Computed values

1. Sc4In3N7 (C2/m), +1% uniaxial strain along [010]: PBE low-frequency dielectric constant 53.5
2. antiperovskite Sc$_{3}$SnC: PBEsol formation energy from the elements -0.86 eV/atom
3. WTeO5 (P21): at 0 K, r²SCAN maximum clamped Pockels coefficient r^S 29.13 pm/V, largest product of refractive index cubed and clamped Pockels coefficient 272.5 pm/V, maximum clamped EO figure of merit n³r/ε$_{r}$ (ε$_{r}$ in the field direction) 13.31 pm/V
4. Br1 I1 Ra1 (F-43m, #216): r²SCAN+rVV10 ρ$_{calc}$ 5.30 g/cc, decomposition energy (negative if stable) 102 meV/atom, cohesion energy 3.77 eV/atom
5. K1 N1 Sn1 (P6$_{3}$mc, #186): r²SCANh theoretical direct band gap 2.18 eV, theoretical energy gap including spin-orbit interaction 2.10 eV, ρ$_{calc}$ 4.69 g/cc, decomposition energy (negative if stable) 161 meV/atom
6. Ru1 Si2 W1 (Fm-3m, #225): PBEsol (remark: without LO-TO splitting) highest Γ-point phonon frequency 322 cm-1
7. Al1 Ga3 N6 Y2 (P1, #1): PET-OMat-S (machine-learned potential) Voigt–Reuss–Hill shear modulus 65.75 GPa, Hill Young's modulus E$_{H}$ 172.0 GPa, largest normal-mode wavenumber at the simulation cell's Brillouin-zone center 677.1 cm-1, energy of mixing ΔE$_{mix}$ (reference states: YAl$_{2}$N$_{3}$ and YGa$_{2}$N$_{3}$, both in space group Cmc21) 0.302 meV/atom, isotropic Poisson ratio (VRH) 0.308, aggregate compressional wave velocity V$_{P}$ 6.761 km/s
8. C4 Nb1 Ti3 (Pm-3m, #221): PET-OMAD-S (machine-learned potential) transverse wave speed c$_{T}$ in a polycrystalline solid 5.314 km/s, Debye temperature from elastic constants 808.4 K
9. Bi1 Br2 Cu1 Te1 (P3m1, #156): HSEsol theoretical direct band gap 1.63 eV, theoretical energy gap including spin-orbit interaction 0.67 eV, ρ$_{calc}$ 6.18 g/cc, decomposition energy (negative if stable) 35 meV/atom
10. TaO2F (Cc): HSE06 theoretical E$_{g}$ 4.72 eV [experimental value: TaO2F (Pm-3m): optical gap = 4.1 eV (powder, diffuse reflectance)]
11. YScB4 (Pmmm): PET-OMAD-S (machine-learned potential) volume 10.9 A^3/atom
12. Mn2CrO6 (P1): r²SCAN+U ρ$_{calc}$ 4.84 g/cc
13. doubly ordered perovskite NaLaMgWO$_{6}$ (P2$_{1}$, #4): HSE06 with spin-orbit coupling HSE06 band gap including spin-orbit coupling 4.70 eV, direct–fundamental bandgap difference ΔE$_{g}$ in HSE06 with SOC 0.07 eV
14. gamma-iron oxyhydroxide (Cmc2$_{1}$, #36): r²SCAN volume 9.2 A^3/atom [experimental value: volume = 9.31 Å³/atom (diffraction)]
15. BaNi2Si2 (Cmcm): r²SCAN+rVV10 volume 19.4 A^3/atom [experimental value: volume = 19.70 Å³/atom (diffraction)]
16. L10 PdCd: PBEsol min. optical phonon freq. at Γ (imag. as negative) 149.4 cm-1